First-principles data

According to r2SCAN+rVV10, C12H11NO2S (P-1) has a nearest neighbours (C–H) of 1.08 Å, a nearest neighbours (C–N) of 1.16 Å, a nearest neighbours (C–C) of 1.22 Å, a nearest neighbours (C–O) of 1.34 Å and a nearest neighbours (C–S) of 1.66 Å.

According to r2SCAN+U, BaCu(SeO₃)₂ (C2/c) has a free path beyond which half of the heat is carried at 300 K by the Boltzmann equation in r2SCAN+U of 6.9 nm and a share of the heat-carrying phonons' scattering that is by four-phonon collisions at 300 K by the Boltzmann equation in r2SCAN+U of 24.2 %.

At the r2SCAN+SOC level, TiNbPd4 (Pmmm) shows a formation energy of -0.53 eV/atom.

According to HSE06+SOC, PtGeS (Pca21) has a undoped Seebeck coefficient (a, 900 K) of -241 μV/K, a undoped Seebeck coefficient (b, 900 K) of 17 μV/K and a undoped Seebeck coefficient (c, 900 K) of -375 μV/K.

According to HSE06 hybrid DFT, Yb₄H₄Br₃Cl (I4mm) has a bulk modulus of 13 GPa.

According to r2SCAN+SOC, NbCoPd (Cmcm) has an orbital moments (spins along b, Nb) of -0.008 μB, an orbital moments (spins along b, Co) of 0.053 μB, an orbital moments (spins along b, Pd) of 0.002 μB, an orbital moments (spins along c, Nb) of 0.001 μB, an orbital moments (spins along c, Co) of 0.057 μB and an orbital moments (spins along c, Pd) of 0.003 μB.

According to r2SCAN meta-GGA, Zr₈MoSn₂ (Immm) has a plasma frequency of 2.58 eV, a rms Fermi velocity of 2.40 ×10⁵ m/s, a resistivity times mean free path of 19.8 ×10⁻¹⁶ Ω m², a lowest plasma frequency of 1.91 eV, a highest plasma frequency of 3.08 eV and a resistivity times mean free path along best axis of 13.7 ×10⁻¹⁶ Ω m².

At the RPBE level, the (111) surface of MoFeP (P4/nmm) shows an adsorption energy of N by RPBE of -1.08 eV.

At the r2SCAN meta-GGA level, ScFe₆Zn₆ (Immm) shows a site moments (Sc) of -0.51 μB.

According to r2SCAN with HSE06 band edges, a phosphorus interstitial in ZnO (optimal growth conditions for forming the defect) (remark: further charges may be stable) has a formation energy with Fermi level at valence band top (charge +2) of 0.48 eV, a formation energy with Fermi level at valence band top (charge +1) of 2.43 eV and a formation energy with Fermi level at valence band top (charge -1) of 7.58 eV.

At the HSE06 hybrid DFT level, a bromine-for-selenium substitution in BaSe₂ (C2/c) shows a transition level above valence band (+1/-1) of 0.78 eV and a transition level below conduction band (+1/-1) of 0.86 eV.

According to r2SCAN with HSE06 band edges, a chromium-for-gallium substitution in orthorhombic perovskite YGaO₃ (remark: Its formation energy is below zero at every Fermi level, so either the crystal takes up this defect in bulk, or a competing phase that would limit it isn't listed) has a unpaired electrons (charge +3) of 0.00, a unpaired electrons (charge +2) of 1, a unpaired electrons (charge +1) of 2, a unpaired electrons (charge 0) of 3 and a unpaired electrons (charge -1) of 4.

At the r2SCAN meta-GGA level, Ni5Ga2Al (Cmmm) shows a volume of 11.4 Å³/atom.

At the r2SCAN shifted to the HSE06 gap level, Pd₂In₂O₇ pyrochlore shows a refractive index at long wavelengths of 2.63, an electronic permittivity of 6.90, a refractive index at 589 nm of 2.80, a Abbe number of 12, an onset of direct absorption at 1 per μm of 3.54 eV and a calculated onset above band gap of 0.21 eV.

According to r2SCAN meta-GGA, γ-MgH₂ has a gap slope with pressure of 22.1 meV/GPa, a calculated gap slope with log volume of -1.13 eV, a calculated least direct gap slope with log volume of -0.17 eV and a hydrostatic bulk modulus of 50.9 GPa. In the lab, it shows a bulk modulus of 44 GPa (295 K).

According to r2SCAN+rVV10, Cr₃TeSe₂(130) (Cmcm) has a work function of 4.76 eV.